Laboratory data

compound & method & unit-cell volume \\
\hline
HfOs2 (MgZn2 type (C14), P63/mmc, Z = 4) & experiment & 198.9 Å³, or 16.57 Å³ per atom \\
CaH2CClO3 (C2/m, 32 atoms per cell, diffraction) & experiment & 380 Å³, or 11.88 Å³ per atom \\
Ga3Ho (δ, β-Al3Pu type, P63/mmc, Z = 6) & experiment & 450.7 Å³, or 18.78 Å³ per atom \\
Co2ScGa (Fm-3m, Z = 4, 298 K) & experiment & 234.9 Å³, or 14.68 Å³ per atom \\
CuPC2O8 (Pbca, Z = 8, diffraction) & experiment & 1474 Å³, or 15.36 Å³ per atom \\
MgBr2 (hexagonal, P-3m1, 3 atoms per cell) & experiment & 79.31 Å³, or 26.44 Å³ per atom \\
Y5GaCo5 (Cmcm, Z = 4, diffraction) & experiment & 871.3 Å³, or 19.80 Å³ per atom \\
Ba2Cu3O4Cl2 (I4/mmm, 22 atoms per cell, polycrystal, 298 K, XRD Rietveld refinement) & experiment & 420.3 Å³, or 19.11 Å³ per atom \\
Mn3Al2(SiO4)3 (garnet, Ia-3d, Z = 8) & experiment & 1557 Å³, or 9.73 Å³ per atom \\
CeCr2Si2C (P4/mmm, 6 atoms per cell, diffraction) & experiment & 85.19 Å³, or 14.20 Å³ per atom \\
Li2MnZrF8 (Li2CaUF8 type, tetragonal, I-4, Z = 2) & experiment & 263.6 Å³, or 10.98 Å³ per atom \\
Ni2Ga (B8, P63/mmc, 6 atoms per cell) & experiment & 68.52 Å³, or 11.42 Å³ per atom \\